DFT results

DFT (r2SCAN) gives Hf$_4$CoGe in I422, tetragonal an energy above the convex hull of 82 meV/atom, an energy of cohesion of 6.09 eV atom⁻¹, a density of states at the Fermi level of 0.69 per eV per atom, an unrenormalized Sommerfeld coefficient γ$_0$ of 9.72 mJ/(mol K²), a mass per unit volume of 12.55 g/cm^3 and a spin-orbit-corrected formation energy per atom of -0.419 eV atom⁻¹.

DFT (r2SCAN) predicts that AuHf4S8 in F-43m has an energy above the convex hull of 98 meV/atom, an energy of cohesion of 5.61 eV atom⁻¹, a density of states at the Fermi level of 0.28 per eV per atom, an unrenormalized Sommerfeld coefficient γ$_0$ of 8.5 mJ/(mol K²), a mass per unit volume of 6.70 g/cm^3 and a spin-orbit-corrected formation energy per atom of -1.562 eV atom⁻¹.

DFT (r2SCAN) predicts that Cr$_3$Mn in Immm, orthorhombic has an energy above the convex hull of 41 meV/atom, an energy of cohesion of 3.38 eV atom⁻¹, a density of states at the Fermi level of 0.62 per eV per atom, an unrenormalized Sommerfeld coefficient γ$_0$ of 5.88 mJ/(mol K²) and a mass per unit volume of 6.43 g/cm^3.

DFT (r2SCAN) gives Mg7Pd2Zn in P3m1 an energy above the convex hull of 105 meV/atom, an energy of cohesion of 2.43 eV atom⁻¹, a density of states at the Fermi level of 0.36 per eV per atom, an unrenormalized Sommerfeld coefficient γ$_0$ of 8.5 mJ/(mol K²) and a mass per unit volume of 3.72 g/cm^3.

DFT (r2SCAN) gives MnAu$_6$Zn$_8$ in R$\bar{3}$, rhombohedral an energy above the convex hull of 21 meV/atom, an energy of cohesion of 2.57 eV atom⁻¹, a density of states at the Fermi level of 0.32 per eV per atom, an unrenormalized Sommerfeld coefficient γ$_0$ of 11.2 mJ/(mol K²), a mass per unit volume of 11.23 g/cm^3 and a spin-orbit-corrected formation energy per atom of -0.222 eV atom⁻¹.

PBEsol+DMFT gives W$_3$Mo$_5$ in P4/mmm, tetragonal (in the unit cell of W$_3$Cr$_5$) a γ$_{el}$ of 9.176 mJ/(mol K²).

DFT (r2SCAN) gives B2 rubidium fluoride (RbF) a S$_{vib}$ at 50 K of 11.8 J/(mol K), a S$_{vib}$ at 100 K of 32.0 J/(mol K), a S$_{vib}$ at 200 K of 61.2 J/(mol K), a S$_{vib}$ at 298 K of 80.0 J/(mol K), a S$_{vib}$ at 600 K of 114.2 J/(mol K) and a S$_{vib}$ at 1000 K of 139.6 J/(mol K). Experimentally, RbF (Fm-3m) has a standard entropy of 77.7 J/(mol K) (298 K).

PBEsol+DMFT predicts that CoPt3 in Pm-3m (+0.5% uniaxial strain along [001]) has a γ$_{el}$ of 76.64 mJ/(mol K²).

DFT (r2SCAN) gives zircon-type dysprosium orthovanadate (DyVO4) a S$_{vib}$ at 50 K of 7.8 J/(mol K), a S$_{vib}$ at 100 K of 31.2 J/(mol K), a S$_{vib}$ at 200 K of 80.4 J/(mol K), a S$_{vib}$ at 298 K of 120.6 J/(mol K), a S$_{vib}$ at 600 K of 207.6 J/(mol K) and a S$_{vib}$ at 1000 K of 279.6 J/(mol K). Experiment gives it a standard entropy of 148.3 J/(mol K) (298.15 K, adiabatic calorimetry).

DFT (r2SCAN) predicts that Cu$_4$MnS$_4$ in I$\bar{4}$2m, tetragonal has an energy above the convex hull of 16 meV/atom, an energy of cohesion of 3.85 eV atom⁻¹, a density of states at the Fermi level of 0.37 per eV per atom, an unrenormalized Sommerfeld coefficient γ$_0$ of 7.92 mJ/(mol K²) and a mass per unit volume of 4.79 g/cm^3.

PBEsol+DMFT gives Ti$_2$SnSe$_6$ in P$\bar{3}$1m, trigonal (pressure: 1 GPa) a γ$_{el}$ of 4.995 mJ/(mol K²).

PBEsol+DMFT predicts that Sr$_2$PdGa$_3$ in P$\bar{6}$m2, hexagonal has a γ$_{el}$ of 8.670 mJ/(mol K²).

PBEsol+DMFT predicts that Co$_2$Sn$_3$Ge in Pn$\bar{3}$m, cubic has a γ$_{el}$ of 5.346 mJ/(mol K²).

PBEsol+DMFT gives FeCoAl$_2$ in P4/mmm, tetragonal (P4/mmm configuration, 33% heteroatomic pairs) a γ$_{el}$ of 13.488 mJ/(mol K²).

DFT (r2SCAN) predicts that KLaP$_2$S$_6$ in P2$_1$/c, monoclinic has a heat capacity C$_v$ at 50 K of 64 J/(mol K), a heat capacity C$_v$ at 100 K of 130 J/(mol K), a heat capacity C$_v$ at 200 K of 189 J/(mol K), a heat capacity C$_v$ at 298 K of 215 J/(mol K), a heat capacity C$_v$ at 600 K of 239 J/(mol K) and a heat capacity C$_v$ at 1000 K of 246 J/(mol K).

DFT (r2SCAN) predicts that Zr$_5$Si$_2$Te$_2$ in Cmce, orthorhombic has an energy above the convex hull of 0.0 meV/atom, an energy of cohesion of 5.68 eV atom⁻¹, a density of states at the Fermi level of 0.32 per eV per atom, an unrenormalized Sommerfeld coefficient γ$_0$ of 6.84 mJ/(mol K²), a mass per unit volume of 6.75 g/cm^3 and a spin-orbit-corrected formation energy per atom of -0.976 eV atom⁻¹.

DFT (r2SCAN) gives AgPdSnSe4 in Imma, no. 74 an energy above the convex hull of 8 meV/atom, an energy of cohesion of 3.24 eV atom⁻¹, a density of states at the Fermi level of 0.34 per eV per atom, an unrenormalized Sommerfeld coefficient γ$_0$ of 5.53 mJ/(mol K²), a mass per unit volume of 6.42 g/cm^3 and a spin-orbit-corrected formation energy per atom of -0.332 eV atom⁻¹.

DFT (r2SCAN) predicts that Ca$_3$Mg$_4$Si$_4$ in Immm, orthorhombic has an energy above the convex hull of 16 meV/atom, an energy of cohesion of 3.31 eV atom⁻¹, a density of states at the Fermi level of 0.11 per eV per atom, an unrenormalized Sommerfeld coefficient γ$_0$ of 3.0 mJ/(mol K²) and a mass per unit volume of 2.27 g/cm^3.

PBEsol+DMFT predicts that MoSnSSe$_3$ in Cm, monoclinic has a γ$_{el}$ of 3.864 mJ/(mol K²).

PBEsol+DMFT gives ZrTiSi in I4/mmm a γ$_{el}$ of 8.271 mJ/(mol K²).

DFT (r2SCAN) predicts that CaAu$_4$Sb in F$\bar{4}$3m, cubic has an energy above the convex hull of 64 meV/atom, an energy of cohesion of 3.45 eV atom⁻¹, a density of states at the Fermi level of 0.40 per eV per atom, an unrenormalized Sommerfeld coefficient γ$_0$ of 5.70 mJ/(mol K²), a mass per unit volume of 12.59 g/cm^3 and a spin-orbit-corrected formation energy per atom of -0.403 eV atom⁻¹.

PBEsol+DMFT gives CrCo$_4$ in I4/m, tetragonal a γ$_{el}$ of 40.990 mJ/(mol K²).

r²SCAN+U predicts that Nd3FeO6 in Cmc21 has a heat capacity C$_v$ at 50 K of 36 J/(mol K), a heat capacity C$_v$ at 100 K of 92 J/(mol K), a heat capacity C$_v$ at 200 K of 167 J/(mol K), a heat capacity C$_v$ at 298 K of 203 J/(mol K), a heat capacity C$_v$ at 600 K of 236 J/(mol K) and a heat capacity C$_v$ at 1000 K of 244 J/(mol K).

PBEsol+DMFT gives CaLaFe$_4$Ge$_4$ in P4/mmm, tetragonal a γ$_{el}$ of 120.8 mJ/(mol K²).

DFT (r2SCAN) predicts that Nb$_5$Ge in Cmmm, orthorhombic has an energy above the convex hull of 67 meV/atom, an energy of cohesion of 6.20 eV atom⁻¹, a density of states at the Fermi level of 0.70 per eV per atom, an unrenormalized Sommerfeld coefficient γ$_0$ of 9.96 mJ/(mol K²) and a mass per unit volume of 8.51 g/cm^3.

DFT (r2SCAN) predicts that Mg3Co3Si8 in F-43m has an energy above the convex hull of 96 meV/atom, an energy of cohesion of 4.27 eV atom⁻¹, a density of states at the Fermi level of 0.40 per eV per atom, an unrenormalized Sommerfeld coefficient γ$_0$ of 13.2 mJ/(mol K²) and a mass per unit volume of 3.92 g/cm^3.

r²SCAN+rVV10 gives alpha-tin(II) oxide (SnO) in P4/nmm, tetragonal a heat capacity C$_v$ at 50 K of 11.2 J/(mol K), a heat capacity C$_v$ at 100 K of 23.2 J/(mol K), a heat capacity C$_v$ at 200 K of 37.2 J/(mol K), a heat capacity C$_v$ at 298 K of 43.0 J/(mol K), a heat capacity C$_v$ at 600 K of 48.0 J/(mol K) and a heat capacity C$_v$ at 1000 K of 49.2 J/(mol K). Measurements on SnO (P4/nmm) find a heat capacity of 44.3 J/(mol K) (tetragonal, 298 K).

PBEsol+DMFT predicts that TiPd$_2$ in I4/mmm, tetragonal has a γ$_{el}$ of 5.199 mJ/(mol K²).

DFT (r2SCAN) gives Gd$_3$SnO in Pm$\bar{3}$m, cubic an energy above the convex hull of 104 meV/atom, an energy of cohesion of 5.22 eV atom⁻¹, a density of states at the Fermi level of 0.62 per eV per atom, an unrenormalized Sommerfeld coefficient γ$_0$ of 7.30 mJ/(mol K²), a mass per unit volume of 8.90 g/cm^3 and a spin-orbit-corrected formation energy per atom of -1.587 eV atom⁻¹.

PBEsol+DMFT predicts that MoSe$_2$ (molybdenum(IV) selenide) in P2$_1$/m, monoclinic ((001) biaxial strain, ε = -1.2%) has a γ$_{el}$ of 1.425 mJ/(mol K²).

r²SCAN+rVV10 predicts that Tl$_6$PaCl$_{12}$ in R$\bar{3}$, rhombohedral has an energy above the convex hull of 89 meV/atom, an energy of cohesion of 3.35 eV atom⁻¹, a density of states at the Fermi level of 0.58 per eV per atom, an unrenormalized Sommerfeld coefficient γ$_0$ of 26.0 mJ/(mol K²), a mass per unit volume of 5.10 g/cm^3 and a spin-orbit-corrected formation energy per atom of -1.372 eV atom⁻¹.

PBEsol+DMFT gives Ta$_3$Mo in Immm, orthorhombic a γ$_{el}$ of 8.888 mJ/(mol K²).